First-principles data

SOGGA run on hexagonal VSi2 finished: V/N = 12.3 Å3/atom [experimental value: volume = 12.82 Å³/atom (diffraction)]
r2SCAN+rVV10 run on WC-type NbN (P-6m2) finished: V/N = 11.0 Å3/atom [experimental value: volume = 10.44 Å³/atom (diffraction)]
r2SCAN+rVV10 run on Tl4SnSe4 (P21/c, #14) finished: V/N = 30.6 Å3/atom
MACE-MPA-0 (machine-learned potential) run on Cs2MnCl5Br (I4mm) finished: V/N = 33.9 Å3/atom
HISS run on RhTeS2 (C2/m) finished: V/N = 20.7 Å3/atom
DFT-r2SCAN run on ilmenite NaSbO3 finished: V/N = 13.0 Å3/atom [experimental value: volume = 12.92 Å³/atom (diffraction)]
DFT-r2SCAN run on In2AlN3 (Cmc21, #36) finished: V/N = 13.6 Å3/atom
r2SCAN+rVV10 run on Y3ScO4Br4 (Amm2) finished: V/N = 19.6 Å3/atom
DFT-r2SCAN run on NaLi2IrCl6 (R3) finished: V/N = 20.5 Å3/atom
HSE06+D3 run on Ga2SeS2 (R3m, #160) finished: V/N = 20.5 Å3/atom
r2SCAN+rVV10 run on Rb2ReBr5Cl (I4mm, #107) finished: V/N = 30.7 Å3/atom
optB86b-vdW run on zinc-blende GaSb (F-43m), +0.8% biaxial strain in the (111) plane finished: V/N = 29.6 Å3/atom
DFT-r2SCAN run on MgZnS2 (Pna21, #33) finished: V/N = 21.1 Å3/atom
r2SCAN+U run on BaPuCl5 (C2/c, #15) finished: V/N = 38.0 Å3/atom
DFT-r2SCAN run on AgZn2AlS4 (I-42m, #121) finished: V/N = 20.4 Å3/atom
r2SCAN+rVV10 run on Ba4In2Te2S5 (P4/mbm, #127) finished: V/N = 29.8 Å3/atom